Within r2SCAN, BaGdSi4N7 (space group P63mc) is found to have a formation energy of -1.43 eV per atom.
Na2Hf8(CN2)5N8 (space group R-3m) was studied in r2SCAN, where its formation energy equals -1.16 eV per atom.
orthorhombic BaCaZnBi$_{2}$ (space group Cmc2$_{1}$, No. 36) was studied in MACE-MPA-0 (machine-learned potential), where its formation energy equals -0.71 eV per atom.
rhombohedral CoNi$_{2}$Cu$_{3}$Sn$_{6}$ (space group R$\bar{3}$, No. 148) was studied in rVV10 (remark: doubtful: it includes the strain energy of another functional's geometry), where its formation energy equals -0.06 eV per atom.
Within r2SCAN, monoclinic MnAu$_{6}$Sn (space group C2/m, No. 12) is found to have a formation energy of -0.11 eV per atom.
HfZrCN (space group P3m1) was studied in r2SCAN, where its formation energy equals -1.55 eV per atom.
orthorhombic Sc$_{2}$Zn$_{3}$In (space group Fmmm, No. 69) was studied in r2SCAN, where its formation energy equals -0.42 eV per atom.
Within r2SCAN, YRh6In5 (space group Cmmm) is found to have a formation energy of -0.62 eV per atom.
Within r2SCAN, tetragonal Fe$_{3}$Ni (space group P4/mmm, No. 123) is found to have a formation energy of -0.04 eV per atom.
orthorhombic RbInPo (space group Cmcm, No. 63) was studied in MS0 (remark: doubtful: it includes the strain energy of another functional's geometry), where its formation energy equals -0.55 eV per atom.
monoclinic LaAuO$_{2}$ (space group P2/c, No. 13) was studied in PBEsol, where its formation energy equals -2.21 eV per atom.
monoclinic Ba$_{6}$La$_{2}$Co$_{4}$O$_{15}$ (space group Cc, No. 9) was studied in r2SCAN+U, where its formation energy equals -2.52 eV per atom.
Within r2SCAN, monoclinic Mg$_{2}$Pd$_{3}$Au$_{2}$ (space group C2/m, No. 12) is found to have a formation energy of -0.52 eV per atom.
CsCl-type RuSi (space group Pm$\bar{3}$m, No. 221) was studied in PET-OMat-S (machine-learned potential), where its formation energy equals -0.62 eV per atom. In experiments on RuSi (phase not stated), the formation enthalpy is -84.5 kJ/mol, or -0.438 eV/atom (298 K).
Within r2SCAN, cubic Laves phase ScCo$_{2}$ (spin-restricted) is found to have a formation energy of -0.13 eV per atom. Experiment gives ScCo2 (Fd-3m) a formation enthalpy of -97.5 kJ/mol (by direct synthesis calorimetry).
Within r2SCAN+rVV10, monoclinic potassium sodium cerium chloride KNa2CeCl8 (space group P2/m, #10) is found to have a formation energy of -2.01 eV per atom.
Within HSE06, tetragonal CoGe$_{2}$ (space group I4/mcm, No. 140) is found to have a formation energy of 0.10 eV per atom.
Fe2PtAu3Ir2 (space group Pmmm) was studied in PBEsol, where its formation energy equals 0.20 eV per atom.
rhombohedral Pt$_{6}$Zn$_{8}$Ga (space group R$\bar{3}$, No. 148) was studied in r2SCAN, where its formation energy equals -0.49 eV per atom.
Within r2SCAN+rVV10, orthorhombic RbCuHfS$_{3}$ (space group Cmcm, No. 63) is found to have a formation energy of -1.49 eV per atom.
Within TM, tetragonal HfTi$_{2}$In (space group P4/mmm, No. 123) is found to have a formation energy of -0.17 eV per atom.
Within PBEsol, rhombohedral NiCr$_{2}$SnO$_{6}$ (space group R3, No. 146) is found to have a formation energy of -1.59 eV per atom.
L12 TaRh$_{3}$ was studied in PBEsol, where its formation energy equals -0.61 eV per atom.
Within r2SCAN, triclinic Ti$_{2}$GeO$_{2}$ (space group P1, No. 1) is found to have a formation energy of -2.20 eV per atom.